DFT results

1. BaAgAl3 in #107: r²SCAN nearest neighbours (Ag–Al) 2.69 Å, nearest neighbours (Al–Al) 2.73 Å, nearest neighbours (Ba–Al) 3.44 Å
2. Zn2(O2)F4 in #12: r2SCAN+rVV10 shifted to the HSE06 gap onset of direct absorption at 1 per μm 4.82 eV, calculated onset above band gap 0.17 eV, onset of direct absorption at 10 per μm 5.14 eV, direct absorption at 589 nm 0.00 per μm, efficiency of an ideal solar cell 0.5 μm thick by direct absorption 0.0 %
3. HfNbTa2Ge2 in #63: HSE06 energy of formation -0.6 eV per atom
4. Y2ZrIn in #123: r²SCAN states at the Fermi level per eV per atom of its element (Y 4d) 0.70, states at the Fermi level per eV per atom of its element (Zr 4d) 0.64, states at the Fermi level per eV per atom of its element (In 5s) 0.019, states at the Fermi level per eV per atom of its element (In 5p) 0.35
5. AgCNS in #58, -0.75% biaxial strain in the (001) plane: GGA-PBEsol (remark: without LO-TO splitting) top optical phonon 2143 cm⁻¹ [measured: unstrained AgCNS (C2/c): highest zone-centre phonon = 2150 cm⁻¹ (powder, Raman)]
6. Ti4CoNiAs2 in #6: r²SCAN field gradient Vzz (Co) -3.29 ×10²¹ V/m², field gradient's asymmetry (Co) 0.11, quadrupole coupling size (Co) 33.5 MHz, highest NQR line (Co) 7.16 MHz, field gradient Vzz (Ni) -2.55 ×10²¹ V/m², field gradient's asymmetry (Ni) 0.57
7. Sc4PSe3 in I4/mmm: GGA-PBEsol density of states within about 0.2 eV of the Fermi level 0.429 states/eV per atom, shear modulus (Hill average) 52.61 GPa, Young's modulus (Hill average) 132.7 GPa, elastic constant C11 227.8 GPa, elastic constant C12 31.30 GPa, elastic constant C13 31.61 GPa
8. MoW2Ru9 in #164: HSE06 lowest optical phonon at the zone centre (negative if imaginary) 96.48 cm⁻¹